First-principles data

Crystal & Symmetry & experiment & Method & Atomic volume [Å³/atom] \\
\hline
orthorhombic NiVSi & Pnma & - & r²SCAN & 12.2 \\
triclinic Ga2Au2SiO4 & P1 & - & r²SCAN & 14.2 \\
PbZnTe2 & R3m & - & r2SCAN+D3(BJ) & 34.5 \\
Ag2CdSiSeTe3 & Cm & - & HSE06 & 30.2 \\
tetragonal SnAu2CuTe4 & I-42m & - & r2SCAN+rVV10 & 29.8 \\
monoclinic Zn2SSe & Pm & - & Stillinger-Weber (force field) & 21.4 \\
MgPtCu4 & F-43m & - & TPSS & 13.1 \\
rhombohedral dicalcium ferrite & R-3m & Ca2Fe2O5 (Pnma): volume = 12.40 Å³/atom (diffraction) & r2SCAN+U & 12.7 \\
orthorhombic Co2WNb3Ge3 & Amm2 & - & SevenNet-l3i5 (machine-learned potential) & 15.1 \\
Ti4AlN2 & Cmcm & - & r²SCAN & 12.5 \\
spinel CdLu2S4 & - & volume = 23.41 Å³/atom (diffraction) & r²SCAN & 24.3 \\
monoclinic CsAuS2O8 & P2_1/c & volume = 16.11 Å³/atom (diffraction) & r²SCAN & 16.5 \\